chalcopyrite CuGaS2 / DFT-LDA / calculated Eg 0.8 eV [expt.: band gap 2.4 eV (chalcopyrite)]
wurtzite CdS in P63mc, In on Cd's site / r²SCAN+rVV10 with HSE06 band edges (remark: further charges may be stable) / (+/0) CTL above the VBM 2.20 eV / (+/0) CTL below the CBM 0.03 eV [expt.: CdS (P63mc): defect level below the conduction band 0.03 eV (for In, donor, on Cd site), defect level below the conduction band 33.8 meV (for In, donor)]
V2Sb in I4/mmm / r2SCAN meta-GGA / bulk modulus K 89 GPa
Ag2Cu2TeO6, (010) film, about 9 Å thick (on the ordered crystal's own axes), with Zn for the outermost Cu / HSE06 hybrid DFT / VBM depth below vacuum 5.6 eV
TaRuNiCu in Pmmm, on the lattice of TaRuPtCu / r²SCAN+rVV10 / calculated Eg 0.0 eV
ordered CuBSe1.5S0.5 in C2, T = 600 K / r2SCAN meta-GGA / phonon frequency below which 50% of the heat is carried 45 cm^-1 / phonon frequency below which 90% of the heat is carried 94 cm^-1
Ag3Ga4 in P-1 / r2SCAN meta-GGA / PDOS(EF) of silver 4d orbitals per eV per atom of Ag 0.054 / PDOS(EF) of gallium 4s orbitals per eV per atom of Ga 0.087 / PDOS(EF) of gallium 4p orbitals per eV per atom of Ga 0.30
TeS2 in R-3m / DFT-LDA / calculated Eg 0.2 eV